According to DFT-r2SCAN, AgCoS2 [R-3m] has an energy above hull of 0.0 meV/atom, a cohesive energy of 3.78 eV/atom and a density of 5.59 g/cm³.

According to r2SCAN+U, Li2FeF4 [P21/c, No. 14] has an energy above hull of 32 meV/atom and a density of 3.29 g/cm³.

At the r2SCAN+rVV10 level, KAgHg2Cl8 [P-1] shows an energy above hull of 54 meV/atom, a cohesive energy of 2.28 eV/atom, a density of 4.06 g/cm³ and a formation energy with spin-orbit coupling of -0.936 eV/atom.

According to DFT-r2SCAN, LiLa2AgO2Se2 [P-4m2, No. 115] has an energy above hull of 2 meV/atom, a cohesive energy of 5.33 eV/atom and a density of 6.17 g/cm³.

At the r2SCAN+rVV10 level, Rb2KSbBr6 [P21/c, No. 14] shows an energy above hull of 16 meV/atom, a cohesive energy of 2.91 eV/atom, a density of 3.69 g/cm³ and a formation energy with spin-orbit coupling of -1.477 eV/atom.

At the DFT-r2SCAN level, KNpF6 [Fm-3m, No. 225] shows an energy above hull of 5 meV/atom, a cohesive energy of 4.83 eV/atom, a density of 3.10 g/cm³ and a formation energy with spin-orbit coupling of -3.541 eV/atom.

According to r2SCAN+U, BaW2O6 [C2/m, No. 12] (remark: Two compounds that might be among its lowest competing phases, W8O21 (from the Materials Project, space group Pbam, with 116 atoms in its primitive cell) and W25O73 (from the Materials Project, space group P2/c, with 196 atoms in its primitive cell), went uncalculated, so the energy above the hull may be too low) has an energy above hull of 68 meV/atom.

At the r2SCAN+rVV10 level, LiIBr5 [P-1, No. 2] shows an energy above hull of 60 meV/atom, a cohesive energy of 1.96 eV/atom, a density of 3.91 g/cm³ and a formation energy with spin-orbit coupling of -0.460 eV/atom.

According to r2SCAN+rVV10, BaLaAuTe2S [Cmcm, No. 63] has an energy above hull of 52 meV/atom, a cohesive energy of 4.70 eV/atom, a density of 6.94 g/cm³ and a formation energy with spin-orbit coupling of -1.636 eV/atom.

At the r2SCAN+rVV10 level, In5ICl4 [C2/m] shows an energy above hull of 58 meV/atom, a cohesive energy of 2.85 eV/atom, a density of 4.59 g/cm³ and a formation energy with spin-orbit coupling of -0.845 eV/atom.

According to r2SCAN+U+rVV10, CrTa2F12 [P-1, No. 2] has an energy above hull of 0.0 meV/atom, a density of 5.24 g/cm³ and a formation energy with spin-orbit coupling of -3.333 eV/atom.

At the r2SCAN+rVV10 level, K2ReBr5Cl [I4mm, No. 107] shows an energy above hull of 6 meV/atom, a cohesive energy of 3.31 eV/atom, a density of 4.36 g/cm³ and a formation energy with spin-orbit coupling of -1.238 eV/atom.

According to DFT-r2SCAN, Sr11Ru4O24 [I41/a, No. 88] has an energy above hull of 8 meV/atom, a cohesive energy of 5.16 eV/atom and a density of 5.36 g/cm³.

According to DFT-r2SCAN, Ba5Gd8Zn4O21 [I4/m, No. 87] has an energy above hull of 0.0 meV/atom, a cohesive energy of 5.92 eV/atom and a density of 7.58 g/cm³.

At the DFT-r2SCAN level, KTaS5 [P21/c, No. 14] shows an energy above hull of 0.0 meV/atom, a cohesive energy of 4.32 eV/atom, a density of 3.77 g/cm³ and a formation energy with spin-orbit coupling of -0.949 eV/atom.

At the r2SCAN+rVV10 level, Cs3LaPu2Se6 [C2/m, No. 12] shows an energy above hull of 3 meV/atom, a cohesive energy of 4.43 eV/atom and a density of 6.03 g/cm³.